First-principles data

Compound	Symmetry	Method	Lowest direct quasiparticle bandgap at the evGW₀ level [eV]	observed
K2PtAs2Se6	P-3	evGW0 from r²SCAN	2.06	-
trigonal yttrium oxyfluoride	-	evGW0 from r²SCAN	7.93	band gap 7.2 eV (powder)